DFT results

crystal & symmetry & system & method & remark & result & experimental value \\
\hline
trigonal NiPtSn$_2$ & P$\bar{3}$m1 & - & r2SCAN meta-GGA & - & energy of formation -0.43 eV per atom & - \\
tetragonal Ti$_2$HfC$_2$N & I4mm & - & r2SCAN meta-GGA & - & lowest optical phonon at the zone centre (negative if imaginary) 181.9 cm⁻¹ & - \\
triclinic Si$_4$O$_5$(PO$_4$)$_2$ & P$\bar{1}$ & - & r2SCAN meta-GGA & - & volume 13.7 Å³ per atom & - \\
tetragonal AgO$_4$I & I4$_1$/a & (001) surface, 5.8 Å film & GGA-PBEsol & - & calculated smallest direct gap 0.794 eV & - \\
MoSSe & - & sheet & HSE06@PBE & - & calculated band gap 2.26 eV & - \\
KH4BO4 & I-4 & - & r2SCAN meta-GGA & - & density 2.02 g/cm³; energy above competing phases 8 meV/atom; cohesive energy 4.41 eV/atom & - \\
tetragonal lead titanate & - & - & GGA-PBEsol & - & volume 12.7 Å³ per atom & volume = 12.66 Å³/atom (90 K, diffraction) \\
fluorite CdF2 & Fm-3m & +2.4% biaxial strain in the (001) plane & GW (G₀W₀@PBE) & - & calculated band gap 5.16 eV & unstrained CdF2 (Fm-3m): band gap = 8.0 eV (approximate) \\
orthorhombic TaReTe$_4$ & Pmmn & - & r2SCAN+rVV10 & - & density 9.32 g/cm³; cohesive energy 4.64 eV/atom & - \\
rhombohedral ordered Sn$_{0.5}$Ge$_{0.5}$S$_{0.5}$Se$_{0.5}$ & R3m & -1.5% biaxial strain in the (0001) plane & GGA-PBEsol & - & bulk modulus 50 GPa & - \\
trigonal PrLaN₂ & P3m1 & - & r2SCAN meta-GGA & 4f moments left out & net moment 0.00 μB per atom & - \\
Cs2LiCeBr6 & Fm-3m & - & r2SCAN+U & - & bulk modulus 19 GPa & - \\
B2 iron rhodium & Pm$\bar{3}$m & - & r2SCAN meta-GGA & - & bulk modulus 216 GPa & - \\
tetragonal Ac$_4$Pd$_{11}$Cu & I4/mmm & - & r2SCAN meta-GGA & - & energy of formation -0.69 eV per atom & - \\
SbAl3As4 & P-43m & - & GGA-PBEsol & - & lowest optical phonon at the zone centre (negative if imaginary) 33.03 cm⁻¹ & - \\
triclinic HfTa$_{15}$O$_{35}$ & P1 & wavelength: 633, thickness: 10 & r2SCAN, for the best-conducting or the mean polarisation & - & energy of the lowest plasmon for the best-conducting or the mean polarisation 2.15 eV & - \\
cubic ordered CsIn$_{0.5}$Al$_{0.5}$F$_3$ & Fm$\bar{3}$m & - & r2SCAN meta-GGA & - & energy of formation -3.16 eV per atom & - \\
rhombohedral Cs$_4$TlBr$_5$ & R$\bar{3}$m & - & r2SCAN meta-GGA & - & electronic permittivity by r2SCAN 3.34 & - \\
NaSbSe2 & P-1 & - & DD-r2SCANH with spin-orbit coupling & - & excess of the least direct gap over the band gap by DD-r2SCANH 0.16 eV & - \\
B2NP & P3m1 & +1.6% uniaxial strain along [1-100] & GFN1-xTB (tight binding) & - & energy relative to the unstrained cell 2.759 meV/atom; uniaxial stress, positive in tension 5.955 GPa & - \\
K2PdH3 & Immm & - & r2SCAN meta-GGA & - & energy above competing phases 45 meV/atom; states at Fermi level 0.14 per eV per atom & - \\
γ-indium sulfide & - & atomically thin sheet, 1 layer & vdW-DF-cx & - & calculated smallest direct gap 1.205 eV & bulk In2S3 (β, tetragonal, spinel type, I41/amd): smallest direct gap = 2.03 eV \\
3C-silicon carbide & F$\bar{4}$3m & +2% uniaxial strain along [110] & GGA-PBE & - & mean electron mass 0.30 electron masses & unstrained SiC (zincblende, F-43m): electron mass = 0.31 m_e \\
Ge2RuI6 & P2/m & - & r2SCAN+rVV10 & - & energy of formation -0.23 eV per atom & - \\